1. Bi3SbSe6 [P21/m], holes: HSE06+SOC (PF/τ)_max (300 K) 9.3 ×10¹⁰ W/(m K² s), (PF/τ)_max (600 K) 14 ×10¹⁰ W/(m K² s), (PF/τ)_max (900 K) 19 ×10¹⁰ W/(m K² s)
2. Ca2GeIr4P3 [P-4m2, no. 115]: r²SCAN DOS at EF with SOC 0.31 per eV per atom
3. Ag2HgSiS4 [Pmn21], holes: HSE06+SOC maximum PF/τ at 300 K with a Seebeck coefficient of at least 100 μV/K in magnitude 4.8 ×10¹⁰ W/(m K² s)
4. YRh4Ga2Al [R-3m]: r²SCAN N(EF) 0.24 per eV per atom
5. A15 GeV3 [Pm-3n, no. 223]: BLYP bulk modulus B0 166 GPa; vs observed: bulk modulus 170 GPa (300 K)
6. Ce2OP2Pt [C2/m, no. 12]: r²SCAN average Bader volume of Ce 18.7 Å³, average Bader volume of Pt 23.4 Å³, average Bader volume of P 21.5 Å³, average Bader volume of O 13.0 Å³
7. PbSi3 [P-4m2], In substituting for Pb, 1 in 8: PBEsol substitution energy E_sub -0.22 eV
8. B9MgN [R-3m, no. 166], (0001) surface plane, Mg-terminated, with 3 B beneath: r²SCAN direction-averaged surface stress (tensile positive) 1.4 N/m
9. CaMgO4Si [Pnma, no. 62]: r²SCAN E_f -3.17 eV atom⁻¹; vs observed: formation enthalpy -2251 kJ/mol (monticellite, 298 K)
10. BaCr2La2O9Ti [Cmmm, no. 65]: r2SCAN+U G 116 GPa, Young's modulus 290 GPa, Poisson's ratio (μ) 0.25, calculated density 6.54 g cm⁻³, bulk modulus under hydrostatic loading 191 GPa, universal anisotropy 0.02
11. CrMo14W [P4/mmm, no. 123]: r²SCAN N(EF) 0.50 per eV per atom
12. InSb(110) with a TaC(100) overlayer: r2SCAN+rVV10 with HSE06 band edges (remark: this method failed a lab check: a barrier's change between two metals on one substrate) ΦBn -0.07 eV, ΦBp 0.16 eV
13. Al2MgSeTe3 [P1, no. 1], at a temperature of 300 K: r2SCAN+rVV10 median heat-carrier MFP 88 nm, median phonon group velocity (heat-carrying modes) 2.0 km s⁻¹, median lifetime of the phonons responsible for heat conduction 43 ps
14. BeO4Zn3 [Pmn21, no. 31], Va_Zn, Wyckoff position 2a (0, 0.15, 0): r2SCAN with HSE06 band edges full width at half maximum of the emission band at 300 K for electron capture at charge -1 0.59 eV
15. WRhPt [Imm2]: r²SCAN principal component of the electric field gradient at the tungsten site 3.30 ×10²¹ V/m², principal component of the electric field gradient at the rhodium site 3.92 ×10²¹ V/m², electric field gradient asymmetry η at the rhodium nucleus 0.91
16. PuNi3-type Ir3Y: r²SCAN average volume per atom 17.6 A^3/atom